Simulation summary

Calculations on monoclinic gallium(III) sulfide with r²SCAN+rVV10 yield a bulk modulus B of 42 GPa. In experiments on Ga2S3 (Cc), the bulk modulus is 49 GPa (powder, high-pressure X-ray diffraction data of Lai et al.).
Calculations on ZrNi12B6 (space group R-3m) with DFT-r2SCAN yield a bulk modulus B of 234 GPa.
Calculations on hexagonal SrCd$_3$Ga$_2$ (space group P6/mmm) with DFT-r2SCAN yield a bulk modulus B of 48 GPa.
Calculations on orthorhombic Ba$_3$Zn$_4$Si$_4$ (space group Immm) with DFT-r2SCAN yield a bulk modulus B of 54 GPa.
Calculations on orthorhombic Mn$_2$NiSb (space group Pmn2$_1$) with DFT-r2SCAN yield a bulk modulus B of 70 GPa.
Calculations on hexagonal CaPt (space group P6$_3$/mmc) with DFT-r2SCAN yield a bulk modulus B of 72 GPa.
Calculations on tetragonal Sc$_5$ZnGa$_4$ (space group P4/mmm) with DFT-r2SCAN yield a bulk modulus B of 84 GPa.
Calculations on SrGeSeO6 (space group P-31c) with DFT-r2SCAN yield a bulk modulus B of 121 GPa.
With DFT-r2SCAN, we obtain for half-Heusler DyNiSb a bulk modulus B of 101 GPa.
Calculations on orthorhombic V$_3$GaC (space group Cmcm) with DFT-r2SCAN yield a bulk modulus B of 195 GPa.
With MACE-MPA-0 (machine-learned potential), we obtain for monoclinic MgCd$_3$SeTe$_2$S (space group Pm) a bulk modulus B of 39 GPa.
Calculations on CaYMg17 (space group R3m) with DFT-r2SCAN yield a bulk modulus B of 38 GPa.
Calculations on monoclinic Ba$_2$SrGa$_2$AsP$_3$ (space group Cm) with SevenNet-0 (machine-learned potential) yield a bulk modulus B of 35 GPa.
With r²SCAN+U, we obtain for triclinic iron pyroborate (space group P$\bar{1}$) a bulk modulus B of 130 GPa.
Calculations on monoclinic SrCa$_2$SnS$_4$ (space group P2/m) with r²SCAN+rVV10 yield a bulk modulus B of 60 GPa.
With SevenNet-l3i5 (machine-learned potential), we obtain for tetragonal TaMoW$_3$ (space group I4mm) a bulk modulus B of 278 GPa.
With PET-OMAD-S (machine-learned potential), we obtain for tetragonal V$_5$W$_3$ (space group P4/mmm) a bulk modulus B of 212 GPa.
With DFT-r2SCAN, we obtain for tetragonal NbW$_4$Mo$_5$ (space group P4/mmm) a bulk modulus B of 281 GPa.
Calculations on cubic Rh$_2$AuGe (space group Fm$\bar{3}$m) (at the lattice parameters of Rh$_2$CuGe) with DFT-r2SCAN yield a bulk modulus B of 383 GPa.
Calculations on monoclinic Ni$_3$Ti$_3$Te$_2$O$_{16}$ (space group Cm) with r²SCAN+U yield a bulk modulus B of 121 GPa.
With DFT-r2SCAN, we obtain for antiperovskite Ti$_3$AlC a bulk modulus B of 162 GPa. Experimentally, it has a bulk modulus of 140.4 GPa (powder).
With DFT-r2SCAN, we obtain for hexagonal Mg$_3$RuPd$_2$Sn$_3$ (space group P$\bar{6}$2m) a bulk modulus B of 99 GPa.
With vdW-DF-C09, we obtain for hexagonal KBaSb (space group P6$_3$/mmc) a bulk modulus B of 27 GPa.
With r²SCAN+rVV10, we obtain for Ruddlesden-Popper Ba$_4$Zr$_3$S$_{10}$ (space group I4/mmm) a bulk modulus B of 70 GPa.
Calculations on westerveldite (iron arsenide) with DFT-r2SCAN yield a bulk modulus B of 95 GPa. As measured, it has a bulk modulus of 113.5 GPa (orthorhombic MnP-type, powder, 300 K, x-ray diffraction in diamond anvil cell).
Calculations on tetragonal CoAg$_2$Cu (space group P4/mmm) (at the lattice parameters of CoPt$_2$Cu) with SevenNet-0 (machine-learned potential) yield a bulk modulus B of 134 GPa.
Calculations on Sr2Cu5Al5 (space group Amm2) with DFT-r2SCAN yield a bulk modulus B of 75 GPa.
Calculations on monoclinic Na$_5$TaO$_5$ (space group C2/c) with DFT-r2SCAN yield a bulk modulus B of 62 GPa.
Calculations on tetragonal CaY$_2$SnN (space group P4/mmm) with DFT-r2SCAN yield a bulk modulus B of 84 GPa.
With DFT-r2SCAN, we obtain for Mg2GaSbO6 (space group R3) a bulk modulus B of 184 GPa.
Calculations on cubic Mg$_7$Ag (space group Fm$\bar{3}$m) with DFT-r2SCAN yield a bulk modulus B of 44 GPa.
Calculations on tetragonal BeZn$_3$S$_4$ (space group P$\bar{4}$m2) with MACE-MPA-0+D3(BJ) (machine-learned potential) yield a bulk modulus B of 85 GPa.